Calculated properties

Crystal  Symmetry  System  Method  Remark  Result  expt.
ZnRhNb2  P4/mmm  -  r²SCAN  -  volume 15.6 Å³ per atom  -
Cd3MgTe4  Amm2  -  G0W0@r2SCAN, before the exciton  -  calculated band gap by G0W0, before the exciton 2.13 eV  -
tetragonal double perovskite WCaSr2O6  -  point defect Nb_{W}  r2SCAN with HSE06 band edges  The perfect crystal gains by a distortion that a defect or a carrier set off in another calculation, so it is probably unstable at 0 K, and these numbers are for the undistorted form  transition level above valence band (+1/0) 1.27 eV; transition level below conduction band (+1/0) 3.26 eV; transition level above valence band (0/-1) 1.43 eV; transition level below conduction band (0/-1) 3.10 eV  -
Cu5CoSc6  Immm  -  r²SCAN  -  largest spin moment within a sphere 1.35 μB  -
Mo3HfAlO8  P6_3mc  -  r2SCAN+U  -  shear modulus 65 GPa; Young's modulus 173 GPa  -
melt-quenched amorphous Zn16.8In11.9Si9.4Sn2.9O59.1  -  -  r2SCAN+rVV10  a learned potential made the glass  density 5.286 g/cm³; Young's modulus 95.311 GPa; mean coordination of the cations 4.722; mean bond length 1.983 Å; formation energy -2.032 eV/atom  -
MnCo3S4  P-43m  -  r²SCAN  -  field gradient Vzz (Co) -2.73 ×10²¹ V/m²; field gradient's asymmetry (Co) 0.00; quadrupole coupling size (Co) 27.8 MHz; highest NQR line (Co) 5.95 MHz; field gradient Vzz (Mn) 0.00 ×10²¹ V/m²; field gradient Vzz (S) -1.41 ×10²¹ V/m²  -
GeTe0.062Se0.938  Pnma  random mixed crystal  HSE06  -  calculated band gap 1.30 eV  -
TiWC2  R-3m  -  r²SCAN  -  field gradient Vzz (Ti) 1.86 ×10²¹ V/m²; field gradient's asymmetry (Ti) 0.00; quadrupole coupling size (Ti) 11.1 MHz; highest NQR line (Ti) 2.38 MHz; field gradient Vzz (W) -11.8 ×10²¹ V/m²; field gradient's asymmetry (W) 0.00  -
melt-quenched amorphous germanium-antimony-tellurium (36 at.% Ge, 34 at.% Sb and 30 at.% Te)  -  -  r2SCAN+rVV10  a learned potential made the glass; this method failed its lab check; its conductivities tend to be low  Allen-Feldman thermal conductivity at 300 K 0.170 W/(m K); thermal diffusivity at 300 K 0.130 mm²/s  -
ScCaGe2  Amm2  -  r²SCAN  -  interband ε2 (0.5 eV) 21; interband ε2 (0.75 eV) 23; interband ε2 (1 eV) 17; interband ε2 (1.25 eV) 13; interband ε2 (1.5 eV) 9.9; interband ε2 (2 eV) 11  -
CdGaAsS  R3m  As on S's site  r2SCAN with HSE06 band edges  further charges may be stable  transition level above valence band (0/-1) 0.38 eV; transition level below conduction band (0/-1) 1.01 eV  -
AcMgPbI  R-3m  -  r2SCAN shifted to the HSE06 gap+SOC  -  refractive index at long wavelengths 3.29; electronic permittivity 10.8; refractive index at 589 nm 4.41; birefringence at long wavelengths 0.178; birefringence at 589 nm 0.527; onset of direct absorption at 1 per μm 1.20 eV  -
breathing pyrochlore Cr4InCuS8  -  -  r²SCAN  -  volume 18.3 Å³ per atom  -
RuSnSbO6  P4_2nm  -  r²SCAN  -  electron density of states mass 0.34 m_e; effective density of conduction states at 300 K 4.9e+18 per cm³; distance to the next conduction band of its spin 0.33 eV; hole mass 3.7 m_e; hole density of states mass 6.3 m_e; effective density of valence states at 300 K 3.9e+20 per cm³  -
Sn3RuNb12  Pmmm  -  r²SCAN  -  field gradient Vzz (Ru) -1.13 ×10²¹ V/m²; field gradient's asymmetry (Ru) 0.09; quadrupole coupling size (Ru) 12.6 MHz; highest NQR line (Ru) 3.77 MHz  -
HfNa2Se3  C2/m  -  r²SCAN  -  energy above hull 0.0 meV/atom; cohesive energy 4.22 eV/atom; density 5.39 g/cm³; formation energy with spin-orbit coupling -1.534 eV/atom  -
GaFeMo  P-62m  -  r²SCAN  -  quadrupole coupling size (Ga) 30.7 MHz; highest NQR line (Ga) 15.5 MHz  -
Ba2AsSe3Br  Pnma  point defect Br_{Se}, site 8d at 0.21 0.0 0.42, in the growth that favours it most  r2SCAN+rVV10 with HSE06 band edges  -  formation energy with Fermi level at valence band top (charge +1) 0.18 eV; formation energy with Fermi level at valence band top (charge 0) 1.16 eV; formation energy with Fermi level at valence band top (charge -1) 2.60 eV  -
Ni5Hf(110) slab  F-43m  outermost layer HfNi3, subsurface 2 Ni  r²SCAN  -  work function 4.20 eV  -
Sc5Si3  P6_3/mcm  -  B3LYP  -  formation energy -0.76 eV per atom  formation enthalpy = -719.1 kJ/mol (solute-solvent drop calorimetry at 1473 K)
C8H8FNO2  P2_1/c  -  r2SCAN+rVV10  -  distance to the next valence band 0.00 eV  -
Fd-3m C(111) on C2/c MgGeO3(110)  -  -  r2SCAN+rVV10  -  shortest distance across 1.39 Å  -
AuAgBr2Cl2  P-1  -  rVV10  doubtful: the gap is so narrow that the bands may be inverted  mean electron effective mass 1.07 electron masses  -
Y2BaGe3O10  P2_1/m  -  r²SCAN  -  elastic constant (C46) 14.6 GPa  -
NpNa5O6  C2/m  at 300 K  r²SCAN  -  lattice thermal conductivity 2.7 W/(m K); isotopically pure lattice thermal conductivity 2.7 W/(m K); lattice thermal conductivity in 100 nm grains 2.1 W/(m K); lattice thermal diffusivity 1.0 mm²/s; isochoric heat capacity 2.70 MJ/(m³ K); heat capacity weighted anharmonic linewidth percent of frequency 5.6  -
SrAl4O7  C2/c  Sm on Sr's site, in the growth that favours it most  r2SCAN with HSE06 band edges  further charges may be stable  formation energy with Fermi level at valence band top (charge +1) -3.62 eV; formation energy with Fermi level at valence band top (charge 0) 1.37 eV; formation energy with Fermi level at valence band top (charge -1) 7.67 eV  -
BaSr5Au4  C2/m  -  r²SCAN  metallic, and in good metals electrons carry most of the heat  bulk over shear modulus 2.71; longitudinal sound speed 2.52 km/s; transverse sound speed 1.26 km/s; mean sound speed 1.41 km/s; Debye temperature 129 K; minimum lattice thermal conductivity 0.27 W/(m K)  -
Pd2Te2IBr3  Pm  -  r2SCAN+rVV10  -  lowest optical phonon at the zone centre (negative if imaginary) -44.14 cm⁻¹  -
FeSb4  C222_1  -  r²SCAN  -  mean Bader basin volume (Fe) 13.7 Å³; mean Bader basin volume (Sb) 26.8 Å³  -
Rb3GePSe7  P-1  -  r2SCAN+rVV10 shifted to the HSE06 gap  -  refractive index at 589 nm (at 14° from a) 2.31; refractive index at 589 nm (at 34° from b) 2.35; refractive index at 589 nm (at 45° from c) 2.63  -
MoNi7  P-6m2  -  optB86b-vdW  -  density of states within about 0.4 eV of the Fermi level 1.449 states/eV per atom  -